La3AgGa [Cmcm] by DFT (r2SCAN) → magnetic moment on the gallium atom -0.05 Bohr magnetons
MnNiGe [P-62m] by DFT (r2SCAN) → magnetic moment on the manganese atom 3.64 Bohr magnetons, magnetic moment on the nickel atom 0.04 Bohr magnetons; vs experimental value: MnNiGe (Pnma): ordered moment = 2.8 μB (for Mn)
Mn₂FeRu [#99] by DFT (r2SCAN) → magnetic moment on the iron atom 3.00 Bohr magnetons, magnetic moment on the ruthenium atom 0.43 Bohr magnetons
YFe₄Al₈ [#139] by DFT (r2SCAN) → magnetic moment on the yttrium atom -0.11 Bohr magnetons, magnetic moment on the iron atom 2.01 Bohr magnetons
YCu₂F₆ [#12] by DFT (r2SCAN) → magnetic moment on the copper atom 0.43 Bohr magnetons
Sr₃CoIrO₆ [#15] by r²SCAN+U → magnetic moment on the cobalt atom 2.61 Bohr magnetons, magnetic moment on the iridium atom 0.47 Bohr magnetons; vs experimental value: Sr3CoIrO6 (R-3c): ordered moment = 3.6 μB (for Co, 4 K, neutron powder diffraction), ordered moment = 0.6 μB (for Ir, 4 K, neutron powder diffraction)
Ba₃Fe₂ScO₈ [#13] by r²SCAN+U → magnetic moment on the iron atom 3.45 Bohr magnetons, magnetic moment on the scandium atom 0.05 Bohr magnetons
Ta₂Fe₅GaB₂ [#127] by DFT (r2SCAN) → magnetic moment on the tantalum atom -0.04 Bohr magnetons
Pa₂IBr₈ [#12] by r²SCAN+rVV10 → magnetic moment on the protactinium atom 0.47 Bohr magnetons
Na₂CeSbTe₄ [#10] by r²SCAN+rVV10 → magnetic moment on the cerium atom 1.04 Bohr magnetons
CsCu2GeF8 [C2/m] by DFT (r2SCAN) → magnetic moment on the copper atom 0.41 Bohr magnetons
MoNi12Ga3 [P4/mmm] by DFT (r2SCAN) → magnetic moment on the molybdenum atom -0.04 Bohr magnetons
PuOCl [#129] by r²SCAN+U → magnetic moment on the plutonium atom 4.40 Bohr magnetons, magnetic moment on the oxygen atom -0.04 Bohr magnetons
Nb₆VRh [#200] by DFT (r2SCAN) → magnetic moment on the vanadium atom 1.46 Bohr magnetons
Ba₂Sc₂P₂O [#139] by r²SCAN+rVV10 → magnetic moment on the barium atom 0.05 Bohr magnetons
MgRhF6 [R-3] by DFT (r2SCAN) → magnetic moment on the rhodium atom 0.58 Bohr magnetons, magnetic moment on the fluorine atom 0.04 Bohr magnetons
K₂Cu₃FeF₁₂ [#1] by r²SCAN+U → magnetic moment on the iron atom 4.02 Bohr magnetons
Yb3ScO6 [R-3] by DFT (r2SCAN) → magnetic moment on the ytterbium atom 0.93 Bohr magnetons
LiPd₆Pt [#225] by DFT (r2SCAN) → magnetic moment on the palladium atom 0.18 Bohr magnetons, magnetic moment on the platinum atom 0.12 Bohr magnetons
Rb₃V₂Cl₉ [#194] by r²SCAN+U+rVV10 → magnetic moment on the vanadium atom 1.71 Bohr magnetons
CrVI₆ [#15] by r²SCAN+U+rVV10 → magnetic moment on the chromium atom 3.19 Bohr magnetons, magnetic moment on the vanadium atom 2.03 Bohr magnetons
EuBeH4 [Pnma] by DFT (r2SCAN) → magnetic moment on the europium atom 6.65 Bohr magnetons
Ni₅RhSe₈ [#216] by DFT (r2SCAN) → magnetic moment on the rhodium atom -0.20 Bohr magnetons
BaYPt [P4/nmm] by DFT (r2SCAN) → magnetic moment on the barium atom 0.03 Bohr magnetons